{"formula": "LaMo2Si2C", "sg": "P4/mmm, #123", "xc": "rVV10", "mean density of states in a window of roughly ±0.2 eV centred on EF [states/eV per atom]": 0.523}
{"formula": "barium zirconium borate", "sg": "R-3, #148", "xc": "DFT (r2SCAN)", "remark": "without LO-TO splitting", "highest Γ-point phonon frequency [cm-1]": 1254}
{"formula": "Li3PrSe3", "sg": "R-3, #148", "xc": "DFT (r2SCAN)", "avg. Bader vol. (Li) [Å3]": 3.9, "avg. Bader vol. (Pr) [Å3]": 20.6, "avg. Bader vol. (Se) [Å3]": 44.0}
{"formula": "Ca2AgZn3Ge4", "sg": "P-4m2", "xc": "DFT (r2SCAN)", "electronic density of states at the Fermi level N(EF) [per eV per atom]": 0.25}
{"formula": "SrMnIrO6", "sg": "P312, #149", "case": "neutral missing Mn atom (v_Mn), Mn-rich", "xc": "r2SCAN+U", "formation energy [eV]": 7.98}
{"formula": "YScS3", "sg": "Pnma, #62", "case": "at 300 K", "xc": "DFT (r2SCAN)", "a-axis κph within one 100 nm crystallite [W/(m K)]": 2.0, "lattice contribution to the thermal conductivity along b within one grain of size 100 nm [W/(m K)]": 1.8, "c-axis lattice thermal conductivity of a single 100 nm grain [W/(m K)]": 1.6}
{"formula": "magnesium aluminate", "sg": "P3m1, #156", "experiment": "MgAl2O4 (Fd-3m): density 3.578 g/cm³ (single crystal); MgAl2O4 (cubic spinel, Fd-3m): bulk modulus 190.8 GPa (300 K, high-pressure synchrotron powder XRD); MgAl2O4 (cubic, Fd-3m): Poisson's ratio 0.268 (polycrystal, 293 K, isotropic average from single-crystal data); MgAl2O4 (spinel, Fd-3m): shear modulus 109 GPa, Young's modulus 237.9 GPa (ceramic, about 5% porosity, sintered)", "xc": "DFT (r2SCAN)", "G-modulus [GPa]": 109, "Young modulus [GPa]": 276, "transverse contraction ratio": 0.27, "volumetric mass density [g cm⁻³]": 3.58, "inverse volume compressibility [GPa]": 199, "A^U": 0.96}
{"formula": "Ca8Pd2Bi", "sg": "C2/m, #12", "xc": "DFT (r2SCAN)", "lightness in the CIE L*a*b* color space": 75, "color coordinate a*": 7, "color parameter b*": 7, "CIELAB chroma C*": 9}